Compound; Space group; Case; Functional; Remark; Result; experiment
TiS3; Cmcm; -; HSE06 + spin-orbit coupling; -; "undoped Seebeck coefficient (600 K) 82 μV/K; undoped Seebeck coefficient (900 K) 49 μV/K"; -
Mg2LaPd2; I4/mmm; (100) surface, 6.2 Å film; r²SCAN+SOC; doubtful; density of states within about 0.2 eV of the Fermi level 0.336 states/eV per atom; -
Zr3Rh2PdZnIn2; Amm2, no. 38; -; r²SCAN; -; "absorption of a small sphere in water (400 to 700 nm) 13 μm²/μm³; absorption of a small sphere in water (700 to 1350 nm) 5.0 μm²/μm³"; -
Al3BN4; Cm, no. 8; -; HSE06 with spin-orbit coupling where it matters, averaged at 300 K, over all directions; -; mean hole mass in HSE06 1.31 mₑ; -
Hf4S2Se5Te; P3m1, no. 156; -; rVV10; -; lowest optical phonon at the zone centre (negative if imaginary) 14.46 cm⁻¹; -
CaNbGe; P4/nmm, no. 129; -; r²SCAN; -; volume 22.1 Å³/atom; -
scandium monogermanide; Cmcm, no. 63; -; r²SCAN; -; "lattice constant a 4.005 Å; lattice constant b 10.09 Å; lattice constant c 3.773 Å"; a = 4.007, b = 10.06, c = 3.762 Å (powder, diffraction, on the paper's own axes)
Zr2PdPtCu2Al2; P-4m2; -; r²SCAN; -; "field gradient's asymmetry (Al) 0.75; quadrupole coupling size (Al) 0.391 MHz; highest NQR line (Al) 0.108 MHz"; -
Fe6InGaB; P-6, no. 174; -; GGA-PBEsol; -; bulk modulus 154 GPa; -
NbV2Se6; C2/m, no. 12; -; r²SCAN+rVV10; -; states at the Fermi level 0.50 per eV per atom; -
zircon-type hafnium silicate; -; vacancy–F defect pair (VHf–FO); r²SCAN; the host may rearrange around F_O–v_Hf(+1); transition level above valence band (+1/-1) 0.52 eV; -
Y5Zr; Amm2, no. 38; -; r²SCAN; -; "resistivity times mean free path along worst axis 31.0 ×10⁻¹⁶ Ω m²; spin polarisation of current -3 %"; -